With r²SCAN, we obtain for Co1 Fe1 Pd1 Pt1 in I$\bar{4}$m2 a bulk modulus of 200 GPa.
With r²SCAN+rVV10, we obtain for In1 Sb1 Se1 in Cm (at 600 K) a median phonon mean free path for heat conduction of 17 nm, a median v$_{g}$ (heat carriers) of 1.4 km s⁻¹ and a median relaxation time of heat-carrying phonons of 12 ps.
With TASK, we obtain for B1 Ga2 N5 Y2 in Imm2 (remark: doubtful) a hole effective mass (harmonic mean over directions) of 0.961 m_e.
With HSE, we obtain for N on the O site (NO) in monoclinic ZrO$_{2}$ in P2$_{1}$/c a total spin moment for q = +5 of 0 μB, a total spin moment for q = +4 of 1 μB, a total spin moment for q = +2 of 1 μB and a total spin moment for q = -1 of 0 μB.
With r²SCAN, we obtain for chalcostibite CuSbS$_{2}$ (+2.4% biaxial strain in the (100) plane) a wavenumber of the lowest-lying optical phonon at the Brillouin zone centre (negative if imaginary) of 31.47 cm-1, a Tr(κ$_{L}$)/3 at 300 K of 2.726 W/mK and an average lattice thermal conductivity of the isotopically pure crystal at 300 K of 2.735 W/mK. Experiment gives unstrained CuSbS2 (Pnma) a thermal conductivity of 1.5 W/(m K) (300 K).
Calculations on Ga vacancy in chalcopyrite AgGaS2 in I-42d with HSE (remark: further charges may be stable) yield an E$_{ZPL}$ (electron capture, initial charge +1) of 1.21 eV, a reorganization energy for electron capture by the q = +1 defect of 1.55 eV, a mean phonon energy ħω for electron capture at q = +1 of 18 meV, a lower bound on the HR factor for electron capture at charge +1 of 87.0 and a configuration-coordinate crossing-point barrier for electron capture by the +1 charge state of 0.02 eV.
Calculations on Al3 As1 B1 P3 in Pmm2 with GGA-PBEsol (remark: without LO-TO splitting) yield a highest optical phonon frequency at Γ of 620 cm-1.
With r²SCAN, we obtain for the (10$\bar{2}$) surface plane of ordered In$_{0.2}$Al$_{0.8}$N in P2$_{1}$ a surface energy σ of 2.2 J m⁻².
With r²SCAN+rVV10 shifted to the HSE06 gap, we obtain for HPO3 in P21/c a zero-frequency electronic refractive index of 1.55, an ion-clamped dielectric constant of 2.40, a refractive index n (λ = 589 nm) of 1.56, a long-wavelength Δn of 0.039, a birefringence at a wavelength of 589 nm of 0.040 and an Abbe number V$_{d}$ of 87.
With r²SCAN+rVV10, we obtain for Ce1 Cl5 S2 in P1 an electron effective mass along a direction 22° from [100] of 1.5 m_e, an electron effective mass at 4° from [10$\bar{1}$] of 2.1 m_e and a m$_{e}$* at 3° from the (010) plane normal of 20 m_e.
With MS-PBEl, we obtain for Ba4 I1 P1 Te2 in I4/mmm a mean atomic volume of 44 Å³ per atom.
With HSE, we obtain for C1 Ca6 Mg2 N1 in P4/mmm (1 + 1 superlattice) an electronic density of states near the Fermi level (within about 0.4 eV) of 0.630 states/eV per atom, a Voigt–Reuss–Hill shear modulus of 24.34 GPa, a modulus of elasticity (Hill average) of 60.92 GPa, a Poisson's ratio from the Hill-averaged bulk and shear moduli of 0.252, a longitudinal acoustic velocity (polycrystalline average) of 6.084 km s⁻¹ and a v$_{t}$ (polycrystal) of 3.505 km s⁻¹.